Calculated properties

Crystal	Symmetry	Case	Theory	Remark	Result	observed
tetragonal tantalum metal	P42/mnm	-	DFT-r2SCAN	In frozen waves, with the same functional and other k-points, the mode nearest to the one at 9i cm⁻¹ lies at 5, so that frequency is doubtful	highest mode slope 1.7 cm-1/GPa; highest mode Gruneisen parameter 1.46; least Gruneisen parameter of modes from 50 cm-1 0.8; bulk modulus 205 GPa	Ta (Im-3m): bulk modulus 194.2 GPa (298 K, isothermal, ultrasonic)
InPt5Si(001) surface	P4/mmm	outermost layer PtIn, subsurface 2 Pt and, on the other side, outermost layer 2 Pt, subsurface Si	DFT-r2SCAN	-	mean surface energy 1.69 J/m²; mean tensile surface stress averaged over directions 2.9 N/m	-
ZnAgNaF4	Imma	-	r2SCAN shifted to the HSE06 gap	-	onset of direct absorption at 1 per μm 4.23 eV; calculated onset above band gap 0.45 eV; onset of direct absorption at 10 per μm 6.67 eV; direct absorption at 589 nm 0.00 per μm; efficiency of an ideal solar cell 0.5 μm thick by direct absorption 0.0 %	-
PuSI	Pmmn	-	r2SCAN+rVV10	-	mean electron effective mass 5.80 m_e	-
FeCoBi2O6	P4mm	-	r2SCAN+U	has imaginary modes	most imaginary phonon frequency -31 cm-1; highest phonon frequency 746 cm-1; highest longitudinal phonon frequency at gamma 745 cm-1	-
cadmium hexacyanoruthenate(II)	P-31m	-	r2SCAN shifted to the HSE06 gap	-	onset of direct absorption at 1 per μm 4.07 eV; calculated onset above band gap 0.03 eV; onset of direct absorption at 10 per μm 4.52 eV; direct absorption at 589 nm 0.00 per μm; efficiency of an ideal solar cell 0.5 μm thick by direct absorption 0.0 %	-
SnTiO4 in contact with GaN	-	-	r2SCAN with hybrid band edges	a learned potential made the glass	hole barrier 1.157 eV	-
PdS2	C2/m	-	r2SCAN+rVV10	-	mean Bader basin volume (Pd) 17.3 Å³; mean Bader basin volume (S) 19.6 Å³	-
NiTiSb	P4/nmm	-	HISS+SOC	-	volume 16.2 Å³/atom	NiTiSb (F-43m): volume 16.92 Å³/atom (diffraction)
Sr2HfTaO6	P21/c	(001) surface	DFT-r2SCAN	-	surface energy 1.27 J/m2	-
Au3Rb7O2	I4/mmm	-	r2SCAN shifted to the HSE06 gap	-	refractive index at long wavelengths 2.00; electronic permittivity 4.01; refractive index at 589 nm 2.06; birefringence at long wavelengths 0.081; birefringence at 589 nm 0.322; onset of direct absorption at 1 per μm 1.27 eV	-
MoNb2O8	Cmm2	-	CHGNet 0.3.0 (machine-learned potential)	without LO-TO splitting	highest zone-center phonon frequency 846 cm-1	-
BeCdHg2Te4	I-4	-	DFT-r2SCAN	-	hole mass (harmonic mean over directions) 0.161 m_e; highest zone-centre vibration of the computed cell 411.9 cm⁻¹; energy of mixing from BeCd3Te4 and BeHg3Te4 in the I-42m structure 1.087 meV/atom	-
ZrPuB4	P6/mmm	-	DFT-r2SCAN	-	states at the Fermi level per eV per atom of its element (Pu 6d) 0.28; states at the Fermi level per eV per atom of its element (Pu 5f) 0.82; states at the Fermi level per eV per atom of its element (Zr 4d) 0.34; states at the Fermi level per eV per atom of its element (B 2p) 0.074	-
FePdIrO6	P-31c	-	r2SCAN+U	-	calculated band gap 0.00 eV	-
Sn2PdAg	P4/mmm	-	DFT-PBEsol	-	lowest optical phonon at the zone centre (negative if imaginary) 33.39 cm⁻¹	-
GeSi11	P-4m2	-	DFT-PBEsol	-	lowest optical phonon at the zone centre (negative if imaginary) 85.34 cm⁻¹; mean lattice thermal conductivity at 300 K 59.12 W/(m K); lattice thermal conductivity across the c axis at 300 K 69.51 W/(m K); lattice thermal conductivity along the c axis at 300 K 38.33 W/(m K); mean lattice thermal conductivity at 300 K with a single isotope of each element 63.10 W/(m K)	-
nitratine (NaNO3)	R-3c	wavelength: 193	HSE06 with independent particles	-	electronic permittivity by independent particles on HSE06's bands 2.33; Abbe number on HSE06's bands 39.0	-
C4H4CuN3O3	Pnma	-	r2SCAN+rVV10 and r2SCAN	-	electron Frohlich coupling 2.67; electron polaron binding 70 meV; electron polaron mass 3.0 m_e; hole Frohlich coupling 5.44; hole polaron binding 153 meV; mean longitudinal polar phonon 25 meV	-
AlTi2C	R3m	substitutional vanadium impurity at the Ti site (site 1 of 2), 1 in 14	r2SCAN+D3(BJ)-ATM	-	density of states within about 0.4 eV of the Fermi level 0.407 states/eV per atom	-
SrIn2O4	Pnma	interstitial H, in the growth that favours it most	r2SCAN with HSE06 band edges	-	formation energy with Fermi level in mid gap -0.10 eV	-
Ag2ZnSnTe2S2	Fmm2	holes	r2SCAN with spin–orbit coupling	The undoped crystal's own electrons and holes change the coefficient by 10 μV/K or more up to 10²⁰ per cm³ at 300 K, up to 10²⁰ at 600 K and up to 10²⁰ at 900 K, and the second set's often at heavier doping and lower temperature too. Those values hang on the overlap, and on giving electrons and holes the same relaxation time. r2SCAN can close a real gap. HSE06 gives these bands a gap of 0.24 eV	highest power factor over relaxation time (300 K) 24 ×10¹⁰ W/(m K² s); highest power factor over relaxation time (600 K) 42 ×10¹⁰ W/(m K² s); highest power factor over relaxation time (900 K) 50 ×10¹⁰ W/(m K² s)	-
Ga4AuSr2Ge3	P-4m2	Ag(Au) center, 1 in 4	DFT-HSE06	-	substitution energy 0.71 eV	-
hexagonal lanthanum(III) oxide(01-12) surface	P-3m1	-	DFT-r2SCAN	-	surface energy 0.87 J/m2	-
Y6ON5	C2/m	-	DFT-r2SCAN	-	colour CIELAB (L*) 42; colour CIELAB (a*) -7; colour CIELAB (b*) -18; colour CIELAB (C*) 19	-
SnBi2PbO6	R3	-	HSEsol	-	calculated smallest direct gap 3.368 eV	-
FeZr2Sc	P4mm	neutral V(Zr) center (14-fold site), 32-atom cell	DFT-PBEsol	-	density of states within about 0.4 eV of the Fermi level 1.059 states/eV per atom	-
V2RbCsN4	F-43m	-1% uniaxial strain along [110]	MS1	-	calculated smallest direct gap 0.849 eV	-
Zr2Si on a Si (001) substrate, with P segregation	-	-	r2SCAN with HSE06 band edges	this method failed its lab check	electron barrier 0.35 eV; hole barrier 0.77 eV	-
erbium orthoferrite	Pnma	-	RPBE	4f moments left out	spin moment of Fe 3.60 μB	ordered moment 4.6 μB (for Fe, 43 K)
magnesium hafnate	R-3	-	DFT-r2SCAN	-	lowest optical phonon at the zone centre (negative if imaginary) 131.1 cm⁻¹; mean lattice thermal conductivity at 300 K 9.364 W/(m K); lattice thermal conductivity across the c axis at 300 K 9.516 W/(m K); mean lattice thermal conductivity at 300 K with a single isotope of each element 9.424 W/(m K)	-
Sr4Te3	R-3m	neutral Te(i) center, 28-atom cell, Sr-rich	DFT (LDA)	doubtful: it includes the strain energy of another functional's geometry	formation energy -0.60 eV	-